Calculated properties

[r2SCAN+U+rVV10] VMnCuO4 [Cmcm, no. 63]: cell volume per atom = 11.5 A^3/atom [experimental value: volume = 11.67 Å³/atom (293 K, diffraction)]
[PET-OMat-S (machine-learned potential)] Mo2Ti3Si3 [Amm2, no. 38], neutral Si monovacancy (site 3 of 4), 32-atom cell, from the pure elements: defect formation energy = 3.45 eV
[r2SCAN meta-GGA] Hf6PtAu [Pm-3]: D(EF) with spin-orbit interaction = 0.90 per eV per atom
[r2SCAN meta-GGA] FeCuLiO4 [Imma, no. 74]: incompressibility = 105 GPa